Simulation summary

Calculations on β-cristobalite SiO2 in #122 (uniaxial strain ε = -2% along [001]) with GGA-PBEsol yield an effective mass of electrons of 0.55 m_e. In experiments on SiO2 (amorphous), the electron mass is 0.5 m_e (film, tunnelling effective mass, thermally grown thin oxide, Fowler-Nordheim tunnelling).
With PBE+D3, we obtain for zinc-blende AlAs in F-43m (-0.8% biaxial strain in the (111) plane) an effective mass of electrons of 0.32 m_e. Experiment gives unstrained AlAs (F-43m) an electron mass of 0.71 m_e (low temperature).
With GGA-PBEsol, we obtain for Ga2AlSb3 in I-4m2 an effective mass of electrons of 0.03 m_e.
Calculations on CsTlBi2S4 in P2/m with r²SCAN yield an effective mass of electrons of 0.28 m_e.
With LDA (VWN), we obtain for Li3Sb in Fm-3m (+5.4% shear strain between [001] and [110]) (remark: doubtful: differences from other cells or methods may come from unequal k-meshes, smearings or other settings) an effective mass of electrons of 0.37 m_e.
With GGA-PBE, we obtain for M'-type YTaO4 (uniaxial strain ε = +1% along [010]) (remark: doubtful: the k-points may have missed a band edge, or a crossing of bands) an effective mass of electrons of 1.91 m_e.
Calculations on LiMgAs in F-43m with GGA-PBEsol yield an effective mass of electrons of 0.30 m_e.
Calculations on rock-salt CaS in Fm-3m with GGA-PBE yield an effective mass of electrons of 0.41 m_e.
With LDA, we obtain for ordered AlP0.75As0.25 in #115 an effective mass of electrons of 0.31 m_e.
Calculations on In3Ga2P4As in R3m with GGA-PBE yield an effective mass of electrons of 0.03 m_e.
Calculations on the lead zirconium tin oxide Pb2ZrSnO6 in #99 (with the lattice vectors of Pb2ZrTiO6) with r²SCAN yield an effective mass of electrons of 0.36 m_e.
With LDA (VWN), we obtain for rutile SnO2 in #136 an effective mass of electrons of 0.18 m_e. Experimentally, SnO2 (P42/mnm) has an electron mass of 0.3 m_e (density-of-states).
Calculations on zircon-type ZrSiO4 with GGA-PBE (remark: doubtful) yield an effective mass of electrons of 2.83 m_e.
With r2SCAN+rVV10, we obtain for the lithium barium phosphide LiBaP in #194 an effective mass of electrons of 0.45 m_e.
Calculations on fluorite CdF2 in #225 with PBE+SOC yield an effective mass of electrons of 0.38 m_e. Measurements on it find an electron mass of 0.4 m_e.
Calculations on rock-salt BaTe (uniaxially strained by +1.5% along [110], zero transverse strain) with WC (remark: doubtful) yield an effective mass of electrons of 0.36 m_e.
Calculations on the magnesium titanium tin oxide Mg2TiSnO6 in #146 with GGA-PBEsol yield an effective mass of electrons of 0.79 m_e.
With vdW-DF-C09, we obtain for Na2H6SeSO10 in P1 an effective mass of electrons of 0.89 m_e.
With r²SCAN, we obtain for the strontium zinc phosphide Sr2ZnP2 in #59 an effective mass of electrons of 0.32 m_e.
With GFN1-xTB (tight binding), we obtain for 6H-SiC (uniaxial strain ε = +1.5% along [0001]) an effective mass of electrons of 0.62 m_e. In experiments on unstrained SiC (6H, P63mc), the electron mass is 0.69 m_e.
Calculations on rock-salt CsF ((001) biaxial strain, ε = -3%) with GGA-PBEsol (remark: doubtful) yield an effective mass of electrons of 0.39 m_e.
With rev-vdW-DF2, we obtain for BN in Fmm2 (at 1 GPa) an effective mass of electrons of 0.47 m_e.
With revPBE, we obtain for lonsdaleite Si (under an applied pressure of 2 GPa) an effective mass of electrons of 0.28 m_e. As measured, Si (phase not stated) at ambient pressure has an electron mass of 0.19 m_e (lowest value of the anisotropic mass).
Calculations on antifluorite Li2Te in Fm-3m with PBEsol+D3 yield an effective mass of electrons of 0.35 m_e.
With AM05, we obtain for CuAu-type In0.5Ga0.5P an effective mass of electrons of 0.09 m_e. Experimentally, In0.5Ga0.5P (alloy, F-43m) has an electron mass of 0.092 m_e (film, optically detected cyclotron resonance).
With r²SCAN, we obtain for B1 PbSe ((001) biaxial strain, ε = +1.5%) an effective mass of electrons of 0.15 m_e. In the lab, unstrained PbSe (Fm-3m) shows an electron mass of 0.07 m_e (300 K).
With rSCAN, we obtain for TiNiGe half-Heusler an effective mass of electrons of 0.93 m_e.
With mBJ, we obtain for ordered Ga0.75Al0.25As in #160 an effective mass of electrons of 0.11 m_e.
Calculations on 2H-SnS2 ((0001) biaxial strain, ε = -2%) with LDA yield an effective mass of electrons of 0.36 m_e.
Calculations on SnSi2O6 in #5 with GGA-PBE yield an effective mass of electrons of 0.64 m_e.
Calculations on 2H-AgGaO2 with optB88-vdW yield an effective mass of electrons of 0.34 m_e.
With r²SCAN, we obtain for CdHSBr in #186 an effective mass of electrons of 0.28 m_e.